Calculated properties

## tetragonal MgCoGe in P4/nmm
PET-OMAD-S (machine-learned potential) results
frequency of the lowest Γ-point optical mode (negative values denote imaginary frequencies): 138.6 1/cm

## stannite Cu$_{2}$CdSnSe$_{4}$
GGA-PBEsol results
frequency of the lowest Γ-point optical mode (negative values denote imaginary frequencies): 45.43 1/cm
lattice thermal conductivity (κ$_{xx}$ + κ$_{yy}$ + κ$_{zz}$)/3 at 300 K: 5.022 W/mK
lattice contribution to the thermal conductivity normal to the c axis at 300 K: 5.260 W/mK
lattice contribution to the c-axis thermal conductivity at 300 K: 4.546 W/mK
isotropic average of the lattice thermal conductivity tensor at 300 K in the absence of isotopic disorder: 5.077 W/mK
experiment: thermal conductivity 2.9 W/(m K) (polycrystal, 295 K, laser flash), thermal conductivity 1.01 W/(m K) (stannite, 298 K)

## rhombohedral Nb$_{2}$GaAl$_{3}$ in R-3m, at p = 6 GPa
MACE-MPA-0 (machine-learned potential) results
frequency of the lowest Γ-point optical mode (negative values denote imaginary frequencies): 77.98 1/cm

## monoclinic Sb$_{2}$SO$_{6}$ in C2/c, (010) in-plane biaxial strain of -0.75%
GGA-PBEsol results
frequency of the lowest Γ-point optical mode (negative values denote imaginary frequencies): 57.59 1/cm
⟨ε$_{∞}$⟩: 4.819
long-wavelength refractive index n$_{∞}$ averaged over polarisation directions: 2.195

## 1T-PtSe$_{2}$ in P-3m1, +0.5% axial strain in the [11-20] direction
HSE06+D3(BJ) results
remark: doubtful: it relaxed to a cell whose proportions differ from the given one's by over 8%
frequency of the lowest Γ-point optical mode (negative values denote imaginary frequencies): 187.4 1/cm

## In2PtAg in P4/mmm
WC results
remark: doubtful: it relaxed to a cell whose proportions differ from the given one's by over 8%
frequency of the lowest Γ-point optical mode (negative values denote imaginary frequencies): 69.76 1/cm

## hexagonal LuHAt$_{2}$ in P6$_{3}$/mmc, at p = 2 GPa
r2SCAN+D3(BJ) results
frequency of the lowest Γ-point optical mode (negative values denote imaginary frequencies): 16.21 1/cm

## tetragonal Li$_{2}$CuPS$_{4}$ in I-4
PET-OMAD-S (machine-learned potential) results
frequency of the lowest Γ-point optical mode (negative values denote imaginary frequencies): 83.24 1/cm

## trigonal MgPd$_{3}$Ni$_{2}$ in P-3m1
r²SCAN results
frequency of the lowest Γ-point optical mode (negative values denote imaginary frequencies): 86.42 1/cm

## TiNbN2 in Pmm2
GGA-PBEsol results
frequency of the lowest Γ-point optical mode (negative values denote imaginary frequencies): 223.1 1/cm
λ$_{ep}$: 0.391
electron mean free path at 300 K: 4.639 nm

## rhombohedral CdCN$_{2}$ in R-3m, [0001], [11-20] shear strain component = +1.5%
PET-OMat-S (machine-learned potential) results
frequency of the lowest Γ-point optical mode (negative values denote imaginary frequencies): 173.9 1/cm

## orthorhombic V$_{2}$WSi$_{6}$ in C222
HSE results
frequency of the lowest Γ-point optical mode (negative values denote imaginary frequencies): 170.6 1/cm

## rhombohedral V$_{7}$Co$_{6}$ in R-3m
MEAM (force field) results
frequency of the lowest Γ-point optical mode (negative values denote imaginary frequencies): 97.85 1/cm

## cubic Mg$_{2}$ScCu in F-43m
HSE results
frequency of the lowest Γ-point optical mode (negative values denote imaginary frequencies): 114.3 1/cm

## tetragonal Mg$_{3}$Cu$_{2}$In in P4/mmm
PET-MAD-S 1.6 (machine-learned potential) results
frequency of the lowest Γ-point optical mode (negative values denote imaginary frequencies): 67.27 1/cm

## monoclinic C$_{16}$H$_{6}$F$_{4}$N$_{2}$O$_{2}$ in P2$_{1}$/c, at p = 4 GPa
HSE06+D3(BJ) results
remark: doubtful: the cell isn't fully relaxed
frequency of the lowest Γ-point optical mode (negative values denote imaginary frequencies): 55.99 1/cm

## gamma-TiAl, -2% axial strain in the [001] direction
LDA results
frequency of the lowest Γ-point optical mode (negative values denote imaginary frequencies): 283.3 1/cm

## monoclinic HfTiSe$_{2}$Te$_{2}$ in P2/m, -1% axial strain in the [010] direction
r2SCAN+D3(BJ) results
frequency of the lowest Γ-point optical mode (negative values denote imaginary frequencies): -117.0 1/cm

## orthorhombic Mo$_{2}$RuNi in Pmm2
PET-OMat-S (machine-learned potential) results
frequency of the lowest Γ-point optical mode (negative values denote imaginary frequencies): 71.92 1/cm

## monoclinic Ti$_{4}$S$_{5}$Se$_{3}$ in Pm
r2SCAN+rVV10 results
frequency of the lowest Γ-point optical mode (negative values denote imaginary frequencies): -56.43 1/cm

## GaAl3As4 in P-43m, -1.5% biaxial strain in the (001) plane
r²SCAN results
frequency of the lowest Γ-point optical mode (negative values denote imaginary frequencies): 84.02 1/cm
lattice thermal conductivity (κ$_{xx}$ + κ$_{yy}$ + κ$_{zz}$)/3 at 300 K: 50.62 W/mK
lattice contribution to the thermal conductivity normal to the c axis at 300 K: 49.45 W/mK
lattice contribution to the c-axis thermal conductivity at 300 K: 52.94 W/mK
isotropic average of the lattice thermal conductivity tensor at 300 K in the absence of isotopic disorder: 51.36 W/mK

## L12 FePd$_{3}$, at p = 10 GPa
MACE-MPA-0 (machine-learned potential) results
frequency of the lowest Γ-point optical mode (negative values denote imaginary frequencies): 148.9 1/cm

## rhombohedral AuBr$_{3}$ in R-3m
HSE results
frequency of the lowest Γ-point optical mode (negative values denote imaginary frequencies): -65.56 1/cm

## tetragonal CsBe$_{4}$P$_{2}$As in P4/mmm
GGA-PBEsol results
frequency of the lowest Γ-point optical mode (negative values denote imaginary frequencies): 62.93 1/cm

## MgAg2Al2 in C2/m, +3.6% biaxial strain in the (001) plane, other dimensions held
r²SCAN results
frequency of the lowest Γ-point optical mode (negative values denote imaginary frequencies): 59.58 1/cm

## tetragonal NbPt$_{2}$ in I4/mmm
optB86b-vdW results
frequency of the lowest Γ-point optical mode (negative values denote imaginary frequencies): 109.6 1/cm

## orthorhombic RuOI$_{2}$ in Immm
rVV10 results
frequency of the lowest Γ-point optical mode (negative values denote imaginary frequencies): 61.90 1/cm

## tetragonal Pt$_{3}$CuAl$_{2}$ in P4/mmm
GGA-PBEsol results
frequency of the lowest Γ-point optical mode (negative values denote imaginary frequencies): 69.30 1/cm

## Al2GaN2As in P3m1
r²SCAN results
frequency of the lowest Γ-point optical mode (negative values denote imaginary frequencies): 82.44 1/cm

## orthorhombic Zr$_{2}$AuB$_{2}$ in Cmmm
PET-OMAD-S (machine-learned potential) results
frequency of the lowest Γ-point optical mode (negative values denote imaginary frequencies): 94.18 1/cm

## rhombohedral Mn$_{2}$Co$_{4}$AlSn in R-3m
PET-OMat-S (machine-learned potential) results
frequency of the lowest Γ-point optical mode (negative values denote imaginary frequencies): 133.8 1/cm

## monoclinic RbLiZnS$_{2}$ in C2/c, (100) in-plane biaxial strain of +3%
r²SCAN results
frequency of the lowest Γ-point optical mode (negative values denote imaginary frequencies): 39.44 1/cm
⟨ε$_{∞}$⟩: 3.998
long-wavelength refractive index n$_{∞}$ averaged over polarisation directions: 2.000